At the r²SCAN level, EuCu2Sn2 (space group C2/m) shows a states at Fermi level with spin-orbit coupling of 0.81 per eV per atom.

At the r²SCAN level, Mg$_{3}$Ni$_{4}$Sn$_{2}$ (space group P$\bar{3}$m1) shows a unscreened plasma energy of free electrons of 5.06 eV, a least unscreened plasma energy over polarisations of 3.65 eV, a lowest plasmon of 14.97 eV, a sunlight absorbed by an opaque piece of 43 %, a daylight through a 10 nm film of 29 % and a width of hyperbolic range of 0.00 eV.

At the GGA-PBEsol level, a 2D sheet of SnS$_{2}$ (isotropic in-plane strain of -2.4%) (remark: without LO-TO splitting) shows a top optical phonon of 374 cm⁻¹.

At the HSE level, the Yb$_{\mathrm{Si}}$ defect in a-Si$_{42.86}$N$_{57.14}$ (arithmetic mean over sites) (remark: this method missed its lab check in oxides; a learned potential made the glass; often inside a band) shows a vertical level above valence band (charge -1 to -2) of 4.53 eV and a vertical level below conduction band (charge -1 to -2) of -0.32 eV.

According to HISS, Cu2HgSnTe2Se2 (space group Fmm2) has a volume of 27.3 Å³ per atom.

According to r²SCAN+U, NH$_{4}$FeBP$_{2}$O$_{8}$(OH) (space group P2$_{1}$/c) has an electrons per atom (filled shells, B 2p) of 1.1, a band centre from the valence band top (filled shells, B 2p) of -6.57 eV, an electrons per atom (filled shells, P 3p) of 1.1, a band centre from the valence band top (filled shells, P 3p) of -5.23 eV, an electrons per atom (filled shells, O 2p) of 5.0 and a band centre from the valence band top (filled shells, O 2p) of -3.01 eV.

According to r²SCAN+rVV10 with HSE06 band edges, a film of Au (111) on Cu$_{2}$HgSiSe$_{4}$ (010) (remark: this method failed a lab check: a barrier's change between two metals on one substrate) has an electron barrier of 0.171 eV and a hole barrier of 0.869 eV.

At the PET-OMAD-S (machine-learned potential) level, HfZr3Pt2 (space group P4mm) shows an energy of formation of -0.72 eV per atom.

According to r²SCAN, Cu$_{2}$MgSiSe$_{3}$S (space group Cm) has an energy of formation of -0.69 eV per atom.

According to r²SCAN, the crystalline Ta$_{3}$WN$_{4}$/amorphous Al$_{2}$O$_{3}$ interface (remark: a learned potential made the glass) has a work function of the parted electrode of 4.882 eV and a unrelaxed work of separation of 1.260 J/m².

According to r²SCAN, the Al impurity in Rh at T = 500 K has a free energy of segregation to grain boundaries of -0.180 eV, a segregation energy at the deepest site of -0.358 eV and a volume added per dissolved atom of -0.230 Å³.

At the r²SCAN with HSE06 band edges level, Cl on O's site in GeNb2O6 (space group Cc) (site 4a at 0.06 0.08 0.29) (remark: further charges may be stable) shows a transition level above valence band (+1/0) of 2.26 eV.

According to HSE, KNiInF$_{6}$ (space group P$\bar{3}$1c) has a computed band gap of 5.69 eV.

According to r²SCAN+rVV10, OsAs$_{2}$ (010) on a Ga$_{4}$GeO$_{8}$ (20$\bar{1}$) substrate, coincidence cell 2 has a work of separation of 0.648 J/m², a shortest distance across of 2.24 Å and an interface dipole of -1.42 eV.

At the r²SCAN level, LiHg$_{2}$BSe$_{4}$ (space group I$\bar{4}$) (remark: without LO-TO splitting) shows a top optical phonon of 559 cm⁻¹.

According to r²SCAN, Mn$_{2}$Ir$_{9}$Zn (space group P4/mmm) has a sizes of spin moments (with spin-orbit coupling, Mn) of 3.32 μB.

At the r²SCAN with spin–orbit coupling level, Li$_{2}$SrThF$_{8}$ (space group I$\bar{4}$) shows a valence spin splitting of 28 meV, a valence spin splitting coefficient α of 0.10 eV Å and a conduction spin splitting of 44 meV.

At the r²SCAN level, Pu$_{3}$SnH (space group Pm$\bar{3}$m) shows a magnetisation of 1.93 T and a spin polarisation at Fermi level of 93 %.

According to r²SCAN, AcCuOsO$_{6}$ (space group P1) has an energy above hull of 45 meV/atom, a cohesive energy of 5.37 eV/atom, a density of 7.69 g/cm³ and a formation energy with spin-orbit coupling of -1.749 eV/atom.

At the r²SCAN level, LaPtAgAl$_{2}$ (space group P4/nmm) shows a plasma frequency of 4.42 eV, a rms Fermi velocity of 5.09 ×10⁵ m/s, a resistivity times mean free path of 13.6 ×10⁻¹⁶ Ω m², a lowest plasma frequency of 2.86 eV, a highest plasma frequency of 5.02 eV and a resistivity times mean free path along best axis of 10.4 ×10⁻¹⁶ Ω m².

At the PET-OMat-S+D3(BJ) (machine-learned potential) level, CSe$_{2}$ (space group R$\bar{3}$c) (pressurized to 1 GPa) shows a volume of 26.0 Å³ per atom.

At the rVV10 level, BiSeBr (space group P63mc) (+1.5% biaxial strain in the (0001) plane) (remark: without LO-TO splitting) shows a top optical phonon of 174 cm⁻¹. Experimentally, BiSeBr (Pnma) has a highest zone-centre phonon of 180 cm⁻¹ (film, Raman).

At the r²SCAN+rVV10 level, C$_{36}$H$_{20}$F$_{8}$N$_{4}$O$_{8}$ (space group P$\bar{1}$) shows an electrons per atom (filled shells, C 2p) of 2.5, a band centre from the valence band top (filled shells, C 2p) of -5.29 eV, an electrons per atom (filled shells, H 1s) of 0.6, a band centre from the valence band top (filled shells, H 1s) of -6.32 eV, an electrons per atom (filled shells, O 2p) of 4.7 and a band centre from the valence band top (filled shells, O 2p) of -2.89 eV.

According to vdW-DF, PtCu$_{2}$Al (space group P4/mmm) has an energy of formation of -0.47 eV per atom.